Computed values

Experiment gives ErAu (Pm-3m) a = 3.535 Å (diffraction). r2SCAN0 predicts that cubic Er-Au compound ErAu (Pm-3m) has a unit-cell parameter a of 3.533 Å.